{"compound": "2H-NbSe₂", "expt.": "Sommerfeld coefficient = 19.08 mJ/(mol K²) (from 0.6 to 10 K, by relaxation calorimetry, on a single crystal), band gap = 0 eV (a metal, no gap)", "method": "r²SCAN+DMFT on the frontier bands at 600 K, paramagnetic", "mass renormalization m*/m_DFT from DMFT on the frontier bands": 1.1, "electronic specific heat coefficient per formula unit (frontier-band DMFT) [mJ/(mol K²)]": 7.3, "Eg from paramagnetic frontier-band DMFT [eV]": 0.0, "screened local moment along a single axis in paramagnetic frontier-band DMFT [μB]": 0.3}